DFT results

optPBE-vdW predicts that ordered In₀.₂₅Ga₀.₇₅Sb₀.₅As₀.₅ [R3m, No. 160] (at 8 GPa) has a volume per atom of 25.3 Å^3/atom.
DFT (PBEsol) predicts that B₂PSb [R3m, No. 160] has a volume per atom of 14.6 Å^3/atom.
hybrid DFT (HSE06) predicts that NbW₂Mo₈ [C2/m, No. 12] ((010) biaxial strain, ε = -1.6%) has a volume per atom of 15.3 Å^3/atom.
DFT (r2SCAN) predicts that LuRhAl [Pnma, No. 62] has a volume per atom of 18.2 Å^3/atom.
r2SCAN+D3(BJ)-ATM gives In₇N₂P₄As [R3m, No. 160] a volume per atom of 22.8 Å^3/atom.
PET-OMat-S (machine-learned potential) predicts that BAlPSb [I2₁2₁2₁, No. 24] has a volume per atom of 19.5 Å^3/atom.
r2SCAN+rVV10 predicts that La₆As₅F [C2/m, No. 12] has a volume per atom of 27.9 Å^3/atom.
DFT (r2SCAN) predicts that TaNbV25N27 [P-6m2] has a volume per atom of 8.7 Å^3/atom.
In the lab, BaAg2S2 (P-3m1) shows a volume of 23.97 Å³/atom (diffraction). r2SCAN+rVV10 predicts that BaAg₂S₂ [P-3m1, No. 164] has a volume per atom of 23.6 Å^3/atom.
DFT (r2SCAN) gives AcGa [Cmcm, No. 63] a volume per atom of 31.0 Å^3/atom.
Experiment gives TmZn2 (Imma) a volume of 19.50 Å³/atom (diffraction). DFT (r2SCAN) predicts that TmZn2 [Imma] (remark: doubtful) has a volume per atom of 19.5 Å^3/atom.
r2SCAN+rVV10 gives NiCu₃ [Cmmm, No. 65] a volume per atom of 11.0 Å^3/atom.